| formula | space group | system | theory | computed Eg [eV] | expt. |
|---|---|---|---|---|---|
| BaSrYSbO6 | I-4 | - | DFT-LDA | 3.89 | - |
| 1T-SnSe2 | P-3m1 | - | vdW-DF-cx | 0.31 | band gap = 1.0 eV (1T layered hexagonal (trigonal), optical absorption) |
| Ag2ZrTeO6 | R-3 | - | HSE06 hybrid DFT | 3.48 | - |
| BaSrMgGa2P4 | Cm | - | HSE06 hybrid DFT | 0.89 | - |
| La4RhAg3 | Pmm2 | - | HSEsol | 0.00 | - |
| NaLiGeTeO6 | R3 | on the lattice of NaLiTiTeO6 | DFT (PBEsol) | 2.72 | - |
| ZrGe | Cmcm | (010) slab, 10.1 Å film | HSE06 hybrid DFT | 0.00 | bulk ZrGe (Pnma): band gap = 0 eV (metallic, no gap) |
| Ti3GeO8 | I-42m | - | r2SCAN meta-GGA | 3.00 | - |
| SrIn2O4 | Pnma | - | r2SCANh | 3.44 | band gap = 3.6 eV (tunnel structure) |
| Ce2MgCu2 | P4/mbm | - | r2SCAN meta-GGA | 0.00 | - |
| SrNi2PH | Cmcm | - | HSE06 hybrid DFT | 0.00 | - |
| Sr2Zn3AlGe4 | P-4m2 | - | r2SCAN meta-GGA | 0.00 | - |